{"formula": "InPS4", "sg": "I-4", "case": "+1.5% uniaxial strain along [001]", "xc": "WC", "theoretical smallest direct gap [eV]": 2.369, "experiment": "unstrained InPS4 (I-4): band gap = 3.44 eV"}
{"formula": "P1 Y1", "sg": "Fm-3m", "xc": "DFT-LDA", "density of states within about 0.2 eV of the Fermi level [states/eV per atom]": 0.118}
{"formula": "Ag7NiF12", "sg": "R-3", "xc": "HSE06 hybrid DFT", "sizes of the largest moments within atomic spheres (Ni) [μB]": 1.76, "sizes of the largest moments within atomic spheres (Ag) [μB]": 0.31, "sizes of the largest moments within atomic spheres (F) [μB]": 0.14}
{"formula": "As2 Cu3 Rb3", "sg": "R-3m", "xc": "r2SCAN+rVV10 shifted to the HSE06 gap", "refractive index at long wavelengths": 2.58, "electronic permittivity": 6.68, "refractive index at 589 nm": 3.14, "birefringence at long wavelengths": 0.139, "birefringence at 589 nm": 0.460, "onset of direct absorption at 1 per μm [eV]": 2.21}
{"formula": "InGaS2", "sg": "Pmn21", "case": "-0.8% uniaxial strain along [010]", "xc": "r2SCAN meta-GGA", "theoretical band gap [eV]": 2.35}
{"formula": "Sn(SeO4)2", "sg": "P-3", "xc": "r2SCAN+rVV10", "density-of-states mass of the electrons [mₑ]": 0.50, "density-of-states mass of the holes [mₑ]": 10.28, "electrons' least distance to the next band, among the states near their edge [eV]": 2.10, "electron mass in the lightest direction [mₑ]": 0.51, "electron mass in the heaviest direction [mₑ]": 0.52, "distance from the electrons' edge to the other spin's [eV]": 0.00}
{"formula": "Al3O3N", "sg": "R-3m", "case": "Cr on Al's site, site 9d at 0.5 0 0.5", "xc": "r2SCAN with HSE06 band edges", "remark": "further charges may be stable", "transition level above valence band (+2/+1) [eV]": 0.28, "transition level below conduction band (+2/+1) [eV]": 5.57, "transition level above valence band (+1/0) [eV]": 1.58, "transition level below conduction band (+1/0) [eV]": 4.27, "transition level above valence band (0/-1) [eV]": 5.18, "transition level below conduction band (0/-1) [eV]": 0.67}
{"formula": "As4 Ge1 Si1 Zn2", "sg": "I-42m", "xc": "PET-OMat-S (machine-learned potential)", "volume [Å³/atom]": 22.9}